Computed values

Compound & Symmetry & Method & Result & experiment \\
\hline
CuHfF6 & C2/m & r2SCAN+U & largest spin moment within a sphere 0.85 μB & - \\
Ca$_{2}$FeB$_{10}$ & Pbam & DFT-r2SCAN & largest spin moment within a sphere 1.92 μB; best other order less best altermagnet -23 meV per magnetic atom & - \\
Nb$_{5}$CrRu$_{10}$B$_{4}$ & P4/m & DFT-r2SCAN & largest spin moment within a sphere 2.23 μB & - \\
NaFeW2O8 & P2/c & r2SCAN+U & largest spin moment within a sphere 3.96 μB & ordered moment = 4.5 μB (single crystal, for Fe, 1.6 K, single-crystal neutron diffraction) \\